Task: estimate the r2SCAN+rVV10 with dielectric-dependent hybrid r2SCAN band edges result for the cubic AlP(110)/tetragonal CuAlSe₂(110) heterointerface, coincidence cell 2 (remark: this method missed its lab check).
Answer: barrier height for holes going from AlP to CuAlSe₂ -0.38 eV and barrier height for electrons going from CuAlSe₂ to AlP -0.39 eV

Q: What does r2SCAN+D4+SOC give for Cs3RbAg2P2 [Pm]?
A: The harmonic mean of the directional hole effective masses is 1.353 mₑ.

Task: estimate the r2SCAN+rVV10 result for Bi1 Cl1 Te1 [P6₃mc].
Answer: shear modulus 12.7 GPa, Young's modulus (Y) 32.4 GPa, Poisson coefficient 0.27, crystallographic density Dx 6.23 g/cc, incompressibility K 21.4 GPa and universal anisotropy index (5G_V/GR + KV/KR − 6) 0.75
Experimentally, Bi1 Cl1 Te1 (P63mc) has a bulk modulus of 29 GPa (hexagonal layered low-pressure phase, high-pressure powder XRD).

Task: estimate the DD-RSH-CAM result for Niᵢ in O3 W1 [P2₁/c] (remark: further charges may be stable).
Answer: (2+/3+) triple donor level above the valence band 1.31 eV, (2+/3+) triple donor level below the conduction band 2.66 eV, (0/2+) transition level above the valence band 2.85 eV and (0/2+) transition level below the conduction band 1.11 eV